Computed values

| Formula | Space group | System | expt. | Theory | Remark | Result |
|---|---|---|---|---|---|---|
| HfZrSnSe₆ | P312 | (0001)-plane biaxial strain: -1% | - | r2SCAN+D3(BJ) | - | a 6.510 Å; length of lattice vector c 6.292 Å; ρ 6.200 g/cc; average nearest-neighbor distance 2.675 Å; minimum distance from Zr to its nearest neighbors 2.692 Å; longest Zr–neighbour distance in the first coordination sphere 2.692 Å |
| Ga5P3Sb2 | R3m | +1% biaxial strain in the (11-20) plane | - | DFT-r2SCAN | - | a 4.075 Å; length of lattice vector c 50.19 Å; ρ 4.766 g/cc; average nearest-neighbor distance 2.441 Å; minimum distance from P to its nearest neighbors 2.363 Å; longest P–neighbour distance in the first coordination sphere 2.468 Å |
| TiMo₂RuN₄ | P-3m1 | O_N (next to 3 Mo and 3 Ti), substituted fraction x = 1/16 | - | DFT-r2SCAN | - | a 2.867 Å; length of lattice vector c 11.14 Å; mean distance between the dopant and its 6 nearest neighbours 2.210 Å; relative change in volume per atom 0.561 % |
| Ca₃Ga₄Si₂ | C2/m | [100] axis strained uniaxially by +2% | - | DFT-r2SCAN | - | a 11.63 Å; b-axis length 4.142 Å; length of lattice vector c 8.385 Å; ρ 3.777 g/cc; average nearest-neighbor distance 2.658 Å; minimum distance from Ga to its nearest neighbors 2.391 Å |
| MnFe₂Co₉ | P4/mmm | Ni_Fe, 25% Ni-doped | - | DFT-r2SCAN | - | a 2.506 Å; length of lattice vector c 21.37 Å; mean distance between the dopant and its 12 nearest neighbours 2.506 Å; relative change in volume per atom -0.687 % |
| Y3Ni2CuAl3 | P-62m | - | - | DFT-r2SCAN | - | a 7.026 Å; length of lattice vector c 3.854 Å; ρ 5.327 g/cc; average nearest-neighbor distance 2.695 Å |
| Au₂ZnGa₃ | Pn-3m | - | - | DFT-r2SCAN | - | a 6.059 Å; ρ 9.979 g/cc; average nearest-neighbor distance 2.624 Å |
| Nb₄AlC₂As | P-6m2 | - | - | DFT-r2SCAN | - | a 3.229 Å; length of lattice vector c 12.86 Å |
| TiSi₂C₃ | P3m1 | - | - | DFT-r2SCAN | - | a 3.147 Å; length of lattice vector c 7.868 Å; ρ 3.448 g/cc; average nearest-neighbor distance 1.912 Å; minimum distance from C to its nearest neighbors 1.880 Å; longest C–neighbour distance in the first coordination sphere 2.082 Å |
| 2H-NbS2 | P63/mmc | +0.75% biaxial strain in the (0001) plane | unstrained NbS2 (P63/mmc): a = 3.33, c = 11.95 Å (X-ray diffraction); unstrained NbS2 (hexagonal, P63/mmc): density 4.41 g/cm³ | r2SCAN+D3(BJ) | - | a 3.356 Å; length of lattice vector c 11.89 Å; ρ 4.497 g/cc; average nearest-neighbor distance 2.476 Å; minimum distance from S to its nearest neighbors 2.476 Å; longest S–neighbour distance in the first coordination sphere 2.476 Å |
| La3ScS | Pm-3m | - | - | DFT-r2SCAN | - | a 5.578 Å; ρ 4.724 g/cc; average nearest-neighbor distance 3.020 Å; average nearest-neighbor distance around S (CN = 6) 2.789 Å |
| Hf₂N₂O | I4/mmm | - | - | DFT-HSE06 | - | a 3.971 Å; length of lattice vector c 10.82 Å; ρ 7.800 g/cc; average nearest-neighbor distance 2.013 Å; average nearest-neighbor distance around Hf (CN = 5) 2.091 Å |
| Nb3SnC | Cmcm | +2% biaxial strain in the (100) plane | - | DFT-r2SCAN | - | a 3.223 Å; b-axis length 11.67 Å; length of lattice vector c 8.795 Å; ρ 8.223 g/cc; average nearest-neighbor distance 2.333 Å; minimum distance from Nb to its nearest neighbors 2.177 Å |
| GaAl2P3 | P3m1 | at 2 GPa | - | DFT-r2SCAN | - | a 3.838 Å; length of lattice vector c 9.395 Å; ρ 3.002 g/cc; average nearest-neighbor distance 2.349 Å; minimum distance from Al to its nearest neighbors 2.348 Å; longest Al–neighbour distance in the first coordination sphere 2.354 Å |
| Hf₃IrAu₂Al₃ | P-62m | - | - | DFT-r2SCAN | - | a 6.697 Å; length of lattice vector c 4.093 Å; ρ 12.56 g/cc; average nearest-neighbor distance 2.648 Å; minimum distance from Au to its nearest neighbors 2.599 Å; longest Au–neighbour distance in the first coordination sphere 2.879 Å |
| Ta₃Pd₂ | I4/mmm | - | - | DFT-r2SCAN | - | a 3.280 Å; length of lattice vector c 15.58 Å; ρ 14.98 g/cc; average nearest-neighbor distance 2.746 Å; average nearest-neighbor distance around Pd (CN = 14) 2.958 Å |
| Ba₂InSbSe₅ | P2₁ | Br_Se (next to 1 In and 2 Sb), substituted fraction x = 1/20 | - | DFT-r2SCAN | doubtful: the cells may differ in a second way, such as a distortion that only some of them made, so their differences needn't come from the stated change | a 4.449 Å; b-axis length 13.23 Å; length of lattice vector c 9.781 Å; mean distance between the dopant and its 3 nearest neighbours 3.377 Å; relative change in volume per atom 1.702 % |
| beta-lithium orthotantalate | C2/c | Sn_Ta, substituted fraction x = 1/4 | - | DFT-r2SCAN | - | a 8.502 Å; b-axis length 8.496 Å; length of lattice vector c 9.356 Å; mean distance between the dopant and its 6 nearest neighbours 2.061 Å; relative change in volume per atom 1.081 % |
| Ge₂BiSbSe₅ | Cm | [100] axis strained uniaxially by -0.5% | - | DFT-r2SCAN | - | a 12.79 Å; b-axis length 5.751 Å; length of lattice vector c 9.067 Å; ρ 5.845 g/cc; average nearest-neighbor distance 2.612 Å; minimum distance from Se to its nearest neighbors 2.496 Å |
| monoclinic dicopper tin trisulfide | - | - | a = 6.653, b = 11.537, c = 6.665 Å (single crystal, single-crystal X-ray diffraction, on the paper's own axes) | MS2 | - | a 6.663 Å; b-axis length 11.537 Å; length of lattice vector c 6.692 Å; lattice angle β 109.72 ° |
| In2PAs | C2/m | - | - | DFT-PBEsol | - | a 6.729 Å; b-axis length 3.901 Å; length of lattice vector c 6.912 Å; ρ 6.494 g/cc; average nearest-neighbor distance 2.752 Å; average nearest-neighbor distance around As (CN = 6) 2.828 Å |
| HoFeO3 | Pnma | - | a = 5.591, b = 7.602, c = 5.278 Å (diffraction, on the paper's own axes) | DFT (LDA) | - | a 5.434 Å; b-axis length 7.187 Å; length of lattice vector c 4.960 Å |
| CaCoNiGe₂ | I-4m2 | (001)-plane biaxial strain: -2% | - | DFT-PBEsol | - | a 3.884 Å; length of lattice vector c 10.34 Å; ρ 6.452 g/cc; average nearest-neighbor distance 2.464 Å; minimum distance from Ca to its nearest neighbors 3.047 Å; longest Ca–neighbour distance in the first coordination sphere 3.232 Å |
| Zr2Ta3NbN2 | P4mm | -0.8% biaxial strain in the (001) plane | - | DFT-r2SCAN | - | a 3.295 Å; length of lattice vector c 11.24 Å; ρ 11.52 g/cc; average nearest-neighbor distance 2.310 Å; minimum distance from Nb to its nearest neighbors 2.802 Å; longest Nb–neighbour distance in the first coordination sphere 2.853 Å |
| ordered Hf₁.₅Ti₀.₅Pt₃ | Amm2 | (001)-plane biaxial strain: +1% | - | DFT-r2SCAN | - | a 4.891 Å; b-axis length 4.893 Å; length of lattice vector c 14.47 Å; ρ 16.82 g/cc; average nearest-neighbor distance 2.726 Å; minimum distance from Ti to its nearest neighbors 2.690 Å |
| CoSn-type RhPb | - | - | a = 5.678, c = 4.428 Å (diffraction) | r2SCAN-L | - | a 5.748 Å; length of lattice vector c 4.503 Å |
| Bi2O2Se | I4/mmm | Fe substituting for Bi, 1 in 10 | - | DFT-HSE06 | - | a 3.854 Å; length of lattice vector c 12.21 Å; mean distance between the dopant and its 4 nearest neighbours 1.967 Å; relative change in volume per atom -1.368 % |
| AlCo₁₅Si₁₆ | R3 | - | - | DFT-r2SCAN | - | a 12.45 Å; length of lattice vector c 7.687 Å |
| manganese metasilicate clinopyroxene | - | - | - | DFT-r2SCAN | - | a 9.546 Å; b-axis length 9.273 Å; length of lattice vector c 5.328 Å; lattice angle β 102.35 ° |
| LaTlS₂ | R-3m | - | - | DFT-r2SCAN | - | a 4.279 Å; length of lattice vector c 22.26 Å; ρ 5.749 g/cc; average nearest-neighbor distance 3.003 Å |
| BeAg2SnSe4 | I-42m | Pb substituting for Sn, 1 in 4 | - | DFT-r2SCAN | - | a 5.587 Å; length of lattice vector c 12.64 Å; mean distance between the dopant and its 4 nearest neighbours 2.707 Å; relative change in volume per atom 0.753 % |
| ordered Ta₀.₅Nb₀.₅Sn₂ | I422 | (110)-plane biaxial strain: +4.5% | - | DFT-r2SCAN | - | a 7.025 Å; length of lattice vector c 5.804 Å; ρ 8.701 g/cc; average nearest-neighbor distance 2.967 Å; minimum distance from Sn to its nearest neighbors 2.927 Å; longest Sn–neighbour distance in the first coordination sphere 3.746 Å |